Calculated properties

Compound  Symmetry  Method  Remark  Result  experimental value
tetragonal Cs₂IrI₂Cl₄  I4/mmm, No. 139  r2SCAN+rVV10  -  energy above hull (E_hull) 21 meV/atom; energy of cohesion 3.24 eV atom⁻¹; density of states at the Fermi energy 0.51 per eV per atom; Sommerfeld constant without mass enhancement 10.80 mJ/(mol K²); theoretical density 4.97 g cm⁻³; DFT+SOC formation energy -1.338 eV atom⁻¹  -
trigonal Mn₁₂N₅  P3̄1m, No. 162  r2SCAN meta-GGA  -  energy above hull (E_hull) 44 meV/atom; energy of cohesion 4.08 eV atom⁻¹; density of states at the Fermi energy 0.44 per eV per atom; Sommerfeld constant without mass enhancement 17.7 mJ/(mol K²); theoretical density 6.20 g cm⁻³  -
Ba4CaAl5Sn  P-6m2  r2SCAN meta-GGA  -  energy above hull (E_hull) 12 meV/atom; energy of cohesion 3.30 eV atom⁻¹; density of states at the Fermi energy 0.22 per eV per atom; Sommerfeld constant without mass enhancement 5.7 mJ/(mol K²); theoretical density 4.14 g cm⁻³; DFT+SOC formation energy -0.438 eV atom⁻¹  -
rhombohedral Hf₂InP  R3̄m, No. 166  r2SCAN meta-GGA  -  energy above hull (E_hull) 74 meV/atom; energy of cohesion 5.44 eV atom⁻¹; density of states at the Fermi energy 0.31 per eV per atom; Sommerfeld constant without mass enhancement 2.92 mJ/(mol K²); theoretical density 10.14 g cm⁻³; DFT+SOC formation energy -0.815 eV atom⁻¹  -
monoclinic Li₂CeFeH₈  P2/m, No. 10  r2SCAN meta-GGA  -  energy above hull (E_hull) 56 meV/atom; energy of cohesion 2.89 eV atom⁻¹; density of states at the Fermi energy 0.16 per eV per atom; Sommerfeld constant without mass enhancement 4.6 mJ/(mol K²); theoretical density 3.49 g cm⁻³  -
tetragonal ZrNb₂Al  P4/mmm, No. 123  r2SCAN meta-GGA  -  energy above hull (E_hull) 95 meV/atom; energy of cohesion 5.73 eV atom⁻¹; density of states at the Fermi energy 0.97 per eV per atom; Sommerfeld constant without mass enhancement 9.16 mJ/(mol K²); theoretical density 6.78 g cm⁻³  -
hexagonal Sc₃V₂Si₃  P6₃/mcm, No. 193  r2SCAN meta-GGA  -  energy above hull (E_hull) 25 meV/atom; energy of cohesion 5.15 eV atom⁻¹; density of states at the Fermi energy 0.29 per eV per atom; Sommerfeld constant without mass enhancement 5.44 mJ/(mol K²); theoretical density 4.00 g cm⁻³  -
orthorhombic TmNiSn  Pnma, No. 62  r2SCAN meta-GGA  4f levels left out  energy above hull (E_hull) 0.0 meV/atom; density of states at the Fermi energy 0.48 per eV per atom; Sommerfeld constant without mass enhancement 3.42 mJ/(mol K²); theoretical density 9.85 g cm⁻³; DFT+SOC formation energy -0.707 eV atom⁻¹  -
tetragonal TaCuSi₂  P4/nmm, No. 129  r2SCAN meta-GGA  -  energy above hull (E_hull) 0.0 meV/atom; energy of cohesion 5.66 eV atom⁻¹; density of states at the Fermi energy 0.16 per eV per atom; Sommerfeld constant without mass enhancement 1.56 mJ/(mol K²); theoretical density 9.00 g cm⁻³; DFT+SOC formation energy -0.356 eV atom⁻¹  -
rhombohedral Cu₄BiP₁₀  R3m, No. 160  r2SCAN meta-GGA  -  energy above hull (E_hull) 23 meV/atom; energy of cohesion 3.58 eV atom⁻¹; density of states at the Fermi energy 0.20 per eV per atom; Sommerfeld constant without mass enhancement 7.2 mJ/(mol K²); theoretical density 4.66 g cm⁻³; DFT+SOC formation energy -0.126 eV atom⁻¹  -
alpha-Pt₁₂Si₅  -  r2SCAN meta-GGA  -  energy above hull (E_hull) 92 meV/atom; energy of cohesion 5.99 eV atom⁻¹; density of states at the Fermi energy 0.31 per eV per atom; Sommerfeld constant without mass enhancement 12.6 mJ/(mol K²); theoretical density 16.35 g cm⁻³; DFT+SOC formation energy -0.569 eV atom⁻¹  density = 16.83 g/cm³ (α, high-temperature, Pt12Si5 type)
orthorhombic CeCoGe₂  Cmcm, No. 63  r2SCAN meta-GGA  -  energy above hull (E_hull) 0.0 meV/atom; energy of cohesion 4.75 eV atom⁻¹; density of states at the Fermi energy 0.83 per eV per atom; Sommerfeld constant without mass enhancement 7.80 mJ/(mol K²); theoretical density 7.72 g cm⁻³  Sommerfeld coefficient = 120 mJ/(mol K²) (roughly, with about 4% of the cobalt missing, below 10 K, from the heat capacity, on a single crystal)
orthorhombic CaRh  Cmcm, No. 63  r2SCAN meta-GGA  -  energy above hull (E_hull) 48 meV/atom; energy of cohesion 4.11 eV atom⁻¹; density of states at the Fermi energy 0.47 per eV per atom; Sommerfeld constant without mass enhancement 2.22 mJ/(mol K²); theoretical density 5.78 g cm⁻³  -
SrPt2GaGe  P4/nmm  r2SCAN meta-GGA  -  energy above hull (E_hull) 15 meV/atom; energy of cohesion 4.86 eV atom⁻¹; density of states at the Fermi energy 0.42 per eV per atom; Sommerfeld constant without mass enhancement 4.95 mJ/(mol K²); theoretical density 10.42 g cm⁻³; DFT+SOC formation energy -0.857 eV atom⁻¹  -
orthorhombic La₂PtCu  Amm2, No. 38  r2SCAN meta-GGA  -  energy above hull (E_hull) 21 meV/atom; energy of cohesion 5.08 eV atom⁻¹; density of states at the Fermi energy 0.95 per eV per atom; Sommerfeld constant without mass enhancement 8.96 mJ/(mol K²); theoretical density 8.81 g cm⁻³; DFT+SOC formation energy -0.705 eV atom⁻¹  -
hexagonal La₅NiGe₃  P6₃/mcm, No. 193  r2SCAN meta-GGA  -  energy above hull (E_hull) 105 meV/atom; energy of cohesion 4.71 eV atom⁻¹; density of states at the Fermi energy 0.77 per eV per atom; Sommerfeld constant without mass enhancement 16.20 mJ/(mol K²); theoretical density 6.35 g cm⁻³  -